Task: estimate the r2SCAN meta-GGA result for Li4SeS (No. 166) (1 + 1 superlattice).
Answer: formation energy -1.5 eV/atom

Q: What does GGA-PBEsol give for Ag2KF7 (No. 5)?
A: The formation energy is -1.4 eV/atom.

Task: estimate the GGA-PBE result for AgNiCu2 (Cm) (remark: doubtful: it includes the strain energy of another functional's geometry).
Answer: formation energy 0.1 eV/atom

Task: estimate the r2SCAN+rVV10 result for NaHF2 (R-3m).
Answer: formation energy -2.4 eV/atom
In experiments on it, the formation enthalpy is -920.5 kJ/mol (298.15 K, evaluated thermochemical table).

Task: estimate the DFT-LDA result for SnKSb (No. 186).
Answer: formation energy -0.4 eV/atom

Q: What does PET-OMat-S (machine-learned potential) give for Y2Sc3InN6 (C2/m)?
A: The formation energy is -1.5 eV/atom.

Task: estimate the r2SCAN meta-GGA result for CdAgTaHf2 (No. 107).
Answer: formation energy 0.0 eV/atom

Task: estimate the r2SCAN meta-GGA result for CdAgLaP2 (No. 156).
Answer: formation energy -0.8 eV/atom

Q: What does r2SCAN meta-GGA give for In2Rh2La (No. 129)?
A: The formation energy is -0.6 eV/atom.

Task: estimate the r2SCAN meta-GGA result for Zr2GeSb3 (No. 115).
Answer: formation energy -0.6 eV/atom

Task: estimate the r2SCAN+rVV10 result for TlSe-type InGaSe2 (I4/mcm).
Answer: formation energy -0.4 eV/atom

Task: estimate the r2SCAN meta-GGA result for Rh5Th2B4 (No. 69).
Answer: formation energy -0.7 eV/atom